According to r2SCAN meta-GGA, Y6GeSe3S2 [C2/m] has a free-carrier plasma frequency of 4.04 eV, a Fermi velocity vF (rms) of 6.45 ×10⁵ m/s, a ρ0λ product of 20.3 ×10⁻¹⁶ Ω m², a ħω_p,min of 3.53 eV, a Drude plasma energy (maximum over directions) of 4.30 eV and a ρλ along the most favorable axis of 18.2 ×10⁻¹⁶ Ω m².

According to r2SCAN meta-GGA, the (110) surface of Ta2SnO6 [C2/m] (10.6 Å film) has a CBM depth below vacuum of 4.3 eV.

According to r2SCAN meta-GGA, Gd2Ir2O7 [Fd-3m] has a Gd atomic magnetic moment μ(Gd) of 6.84 Bohr magnetons and an Ir atomic magnetic moment μ(Ir) of 0.50 Bohr magnetons. Experimentally, it has an ordered moment of 0.3 μB (pyrochlore, powder, for Ir).

At the r2SCAN+rVV10 level, HAsO3 [P21/c] shows a volume of 12 Å3/atom.